DFT results

F3 Mo4 Nb3 S14 Sr3 [P1] by HSE → calculated least direct gap 1.80 eV
Ga1 N6 Nb3 [R3] by r²SCAN → density 6.31 g/cm³, energy above competing phases 192 meV/atom, cohesive energy 5.88 eV/atom
C7H3N2NaO6 [P3121] by r²SCAN+rVV10 → rms displacement at 298 K (N, c) 0.160 Å, rms displacement at 298 K (N, perpendicular to c) 0.166 Å, rms displacement at 298 K (H, c) 0.208 Å, rms displacement at 298 K (H, perpendicular to c) 0.202 Å
full-Heusler YPd2Sn by HISS → calculated band gap 0.00 eV; vs measured: band gap 0 eV (D0_3 (BiF3 type), a metal, no gap)
wolframite-type GaTaO4 [P2/c], holes by r²SCAN with spin–orbit coupling → Seebeck coefficient at 600 K (doping 1e+18 per cm³) 848 μV/K, Seebeck coefficient at 600 K (doping 1e+19 per cm³) 649 μV/K, Seebeck coefficient at 600 K (doping 1e+20 per cm³) 451 μV/K, Seebeck coefficient at 600 K (doping 1e+21 per cm³) 256 μV/K
As1 La4 Se1 Te2 [P2/m] by r²SCAN+rVV10 → elastic constant (C46) 24.6 GPa
SrBiO2Cl [Cmcm] by HSE → calculated band gap 4.50 eV; vs measured: band gap 3.5 eV (powder)
amorphous Ge27Te28Se45 (at.%) by r²SCAN+rVV10 (remark: a learned potential made the glass) → harmonic heat capacity (100 K) 0.196 J/(g K), harmonic heat capacity (150 K) 0.230 J/(g K), harmonic heat capacity (200 K) 0.247 J/(g K), harmonic heat capacity (250 K) 0.256 J/(g K), harmonic heat capacity (300 K) 0.261 J/(g K), harmonic heat capacity (400 K) 0.267 J/(g K)